Computed values

Formula  Space group  observed  Functional  Result
La6CoAu2N  P21/c  -  r²SCAN  energy above the ground-state hull 78 meV/atom; cohesion energy 4.63 eV per atom; N(E_F) 0.92 per eV per atom; bare electronic specific heat coefficient γ 21.7 mJ/(mol K²); crystal density 7.90 g cm⁻³; formation energy per atom including spin-orbit coupling -0.655 eV per atom
IrNSr2  I-42d, No. 122  -  r2SCAN+rVV10  energy above the ground-state hull 35 meV/atom; cohesion energy 4.66 eV per atom; N(E_F) 0.51 per eV per atom; bare electronic specific heat coefficient γ 4.84 mJ/(mol K²); crystal density 5.98 g cm⁻³; formation energy per atom including spin-orbit coupling -0.576 eV per atom
BeTe4Zn3  P63mc, No. 186  -  r2SCAN+rVV10, harmonic  ratio of upper to lower edge energy of the lowest-energy phonon gap with the r2SCAN meta-GGA (taken as 1 if gapless) 1.16; r2SCAN zero-point vibrational energy 30.5 meV/atom; r²SCAN-calculated S_vib at 298 K 296.0 J/(mol K)
BaPt2Sn  Pnma, No. 62  -  r²SCAN  energy above the ground-state hull 26 meV/atom; cohesion energy 5.01 eV per atom; N(E_F) 0.51 per eV per atom; bare electronic specific heat coefficient γ 4.84 mJ/(mol K²); crystal density 10.71 g cm⁻³; formation energy per atom including spin-orbit coupling -0.795 eV per atom
K6ZnBi5  Pmmn  -  r2SCAN+rVV10  energy above the ground-state hull 0.0 meV/atom; cohesion energy 2.13 eV per atom; N(E_F) 0.21 per eV per atom; bare electronic specific heat coefficient γ 6.0 mJ/(mol K²); crystal density 4.67 g cm⁻³; formation energy per atom including spin-orbit coupling -0.477 eV per atom
Pt2Sn3  P63/mmc, No. 194  -  r²SCAN  lattice vibrational entropy at 50 K 34.0 J/(mol K); lattice vibrational entropy at 100 K 89.5 J/(mol K); lattice vibrational entropy at 200 K 165.0 J/(mol K); lattice vibrational entropy at 298 K 213.0 J/(mol K); lattice vibrational entropy at 600 K 298.5 J/(mol K); lattice vibrational entropy at 1000 K 362.0 J/(mol K)
natrotantite (Na2O11Ta4)  -  -  r²SCAN  lattice vibrational entropy at 50 K 29 J/(mol K); lattice vibrational entropy at 100 K 99 J/(mol K); lattice vibrational entropy at 200 K 241 J/(mol K); lattice vibrational entropy at 298 K 359 J/(mol K); lattice vibrational entropy at 600 K 612 J/(mol K); lattice vibrational entropy at 1000 K 818 J/(mol K)
ScGeTaN4  P41  -  a learned potential, harmonic, at constant volume, without any electrons' part, on a structure that the potential relaxed and DFT didn't  constant-volume heat capacity C_V at 298 K (MLIP, harmonic approximation) 124.6 J/(mol K)
La2AlVO6  P21/c  -  r2SCAN+U  lattice vibrational entropy at 50 K 12 J/(mol K); lattice vibrational entropy at 100 K 47 J/(mol K); lattice vibrational entropy at 200 K 126 J/(mol K); lattice vibrational entropy at 298 K 195 J/(mol K); lattice vibrational entropy at 600 K 346 J/(mol K); lattice vibrational entropy at 1000 K 468 J/(mol K)
CoCuPt8  Cmmm, No. 65  -  PBEsol+DMFT  linear specific heat coefficient γ 201.9 mJ/(mol K²)
BaLaNbO5  P-1, No. 2  -  PET-MAD, harmonic, on a structure that the potential relaxed and DFT didn't  ω_upper/ω_lower of the lowest phonon gap (MLIP, 1 if none) 1; MLIP zero-point energy E_ZPE 53.9 meV/atom; vibrational entropy at 298 K by a learned potential 203.2 J/(mol K)
AlCo2Ti3  P4/mmm, No. 123  -  r²SCAN  energy above the ground-state hull 48 meV/atom; cohesion energy 4.90 eV per atom; N(E_F) 0.56 per eV per atom; bare electronic specific heat coefficient γ 7.98 mJ/(mol K²); crystal density 5.59 g cm⁻³
cobalt ditelluride (CoTe2)  Pa-3, No. 205  CoTe2 (Pnnm): Sommerfeld coefficient 12.45 mJ/(mol K²) (below 7 K, from the heat capacity, on a single crystal)  PBEsol+DMFT  linear specific heat coefficient γ 8.220 mJ/(mol K²)
Ca2Ga4InPt3  P-4m2, No. 115  -  r²SCAN  energy above the ground-state hull 51 meV/atom; cohesion energy 4.31 eV per atom; N(E_F) 0.44 per eV per atom; bare electronic specific heat coefficient γ 10.3 mJ/(mol K²); crystal density 8.99 g cm⁻³; formation energy per atom including spin-orbit coupling -0.794 eV per atom
Ag2Ga7Zn2  C2/c, No. 15  -  r²SCAN  energy above the ground-state hull 90 meV/atom; cohesion energy 2.52 eV per atom; N(E_F) 0.29 per eV per atom; bare electronic specific heat coefficient γ 7.6 mJ/(mol K²); crystal density 6.95 g cm⁻³
Au4Pd3Y2  C2/m, No. 12  -  r²SCAN  energy above the ground-state hull 42 meV/atom; cohesion energy 4.53 eV per atom; N(E_F) 0.38 per eV per atom; bare electronic specific heat coefficient γ 8.01 mJ/(mol K²); crystal density 12.9 g cm⁻³; formation energy per atom including spin-orbit coupling -0.731 eV per atom